Within r²SCAN+D3(BJ), VTiHfTe6 (P3m1, #156) ((0001)-plane biaxial strain: -1.6%) is found to have a total magnetic moment per atom of 0.15 μB/atom. Pt6La2Sb (C2/m, #12) was studied in DFT (r2SCAN), where its unscreened plasma frequency equals 3.15 eV, its square root of the mean-square Fermi velocity equals 4.47 ×10⁵ m/s, its product of electrical resistivity ρ and carrier mean free path λ equals 23.7 ×10⁻¹⁶ Ω m², its ħω_p,min equals 2.86 eV, its largest principal plasma frequency equals 3.66 eV and its ρλ along the most favorable axis equals 18.1 ×10⁻¹⁶ Ω m². The point defect V_Si in RuSi4P4 (P1, #1) (Wyckoff site 1a, x = 0.84, y = 0.97, z = 0.69) was studied in r²SCAN with HSE06 band edges (remark: further charges may be stable), where its ZPL position for hole capture by a center of charge -1 equals 1.16 eV, its relaxation energy E_rel (hole capture, initial charge -1) equals 0.20 eV, its average phonon energy ⟨ħω⟩ for hole trapping at a defect of charge -1 equals 33 meV, its S (Huang–Rhys, lower bound) for h⁺ capture at q = -1 equals 5.9, its ΔEb (classical, nonradiative hole capture, q = -1) equals 1.18 eV and its PL band maximum ħω_max for radiative capture of a VBM hole in charge state -1 equals 0.96 eV. Ti5Te (Cmmm) (at 4 GPa) was studied in DFT (r2SCAN), where its cell volume per atom equals 17.1 Å³ per atom. Within r²SCAN+U, BaYCo4O7 (Cmc21) is found to have a ΔE_hull of 9 meV/atom and a mass per unit volume of 5.34 g/cm^3. N on O's site in Si2ON2 (Cmc21) was studied in r²SCAN with HSE06 band edges, where its (0/-1) CTL above the VBM equals 2.21 eV and its (0/-1) CTL below the CBM equals 4.39 eV. Within r²SCAN+rVV10 with HSE06 band edges, the point defect Cl_O in anti-CdCl2-type cesium oxide (growth conditions giving the lowest defect formation energy) (remark: further charges may be stable) is found to have a defect formation energy of the +1 charge state for EF at the valence band edge of -0.96 eV and a defect formation energy of the 0 charge state for EF at the valence band edge of 1.26 eV. Ra2ZrSnO6 (Fm-3m) was studied in DFT (r2SCAN), where its me* (DOS) equals 0.95 m0, its CB effective density of states at 300 K equals 2.3e+19 cm^-3, its energy difference between the first and second conduction bands equals 0.69 eV, its valence-band hole effective mass equals 2.3 m0, its hole density-of-states effective mass equals 9.7 m0 and its effective density of states at the valence band edge at 300 K equals 7.6e+20 cm^-3. CdRh2Gd2 (Immm, #71) was studied in DFT (r2SCAN), where its magnetic polarization J equals 1.60 T and its spin polarization at the Fermi level equals 8 %. Within DFT (r2SCAN), CuLu3O6 (P-1, #2) is found to have an rms vibrational amplitude of O in the a direction at 298 K of 0.078 Å, a root mean square displacement (RMSD) of O along the crystallographic b axis at 298 K of 0.073 Å and an O c-axis RMS displacement at 298 K of 0.079 Å. Experimentally, CuCl (F-43m) has a C44 of 13.6 GPa (single crystal, 300 K). gamma-copper(I) chloride was studied in PBE0, where its elastic stiffness c33 equals 54.9 GPa, its elastic stiffness c44 equals 16.8 GPa and its elastic stiffness c66 equals 16.8 GPa. Ni4Ba3As4 (Pmmm, #47) was studied in DFT (r2SCAN), where its DOS(EF) equals 0.47 per eV per atom. Within rVV10, InB2N3 (P-6m2) is found to have a N(E) within ~0.4 eV of EF of 0.315 states/eV per atom. Ga5FeRu4 (1 1 0) (P4/mmm, #123) (film 4.2 angstroms in thickness) was studied in DFT (PBEsol), where its surface energy per unit area equals 1.91 J/m^2. Within hybrid DFT (HSE06), Ca2Al3Si3O13 (P21/m) is found to have a theoretical band gap Eg of 1.83 eV. Within r²SCAN+U, In2MnF6 (Imma, #74) is found to have a formation energy of -2.62 eV/atom. Fe2GaCl8 (Cm) was studied in r²SCAN+U+rVV10, where its average electron effective mass equals 11.00 m0. Within r²SCAN+U, Mn2SrRb3F9 (P-3m1, #164) is found to have a mean atomic spin moment of manganese including its induced spin density of 5 Bohr magnetons. Tl2Se3O9 (P21/c, #14) was studied in r²SCAN+rVV10, where its O 2p PDOS per atom integrated over occupied states equals 4.8 and its centroid of the occupied O 2p PDOS (E_VBM = 0) equals -2.40 eV. Within DFT (r2SCAN), SmAsSe (P4/nmm, #129) is found to have a Sm 5d PDOS at EF (states/eV/Sm atom) of 0.041, an As 4s PDOS at EF (states/eV/As atom) of 0.020, an As 4p PDOS at EF (states/eV/As atom) of 0.17 and a Se 4p PDOS at EF (states/eV/Se atom) of 0.17. Within r²SCAN+rVV10, InAgSeS (1 1 -1) (Cc, #9) (outermost layer Ag, subsurface S, from the bulk band edges) is found to have an E_vac − E_VBM of 5.67 eV. Within PET-OMat-S (machine-learned potential), AlAu6Co (P4/mmm, #123) (remark: not the ground state) is found to have an elastic stiffness c44 of 27.62 GPa, a highest Gamma-point phonon wavenumber of the calculated cell of 169.5 1/cm, a Poisson's ratio νH in the Hill approximation of 0.434, a longitudinal sound speed in the polycrystalline material of 3.151 km/s, a transverse acoustic velocity vT in polycrystalline form of 1.079 km/s and a Debye temperature derived from elastic moduli of 142.4 K. Within hybrid DFT (HSE06), TlLi2Br3 (P-4m2, #115) is found to have a theoretical min. direct gap of 4.51 eV, a theoretical band gap in the presence of spin-orbit coupling of 3.82 eV and a theoretical smallest direct gap including spin–orbit coupling (SOC) of 4.26 eV. Within HSEsol, AlScCO (P63mc, #186) is found to have a theoretical min. direct gap of 3.44 eV, a mass per unit volume of 3.66 g/cm^3 and an energy above the lowest-energy combination of other phases of -32 meV/atom.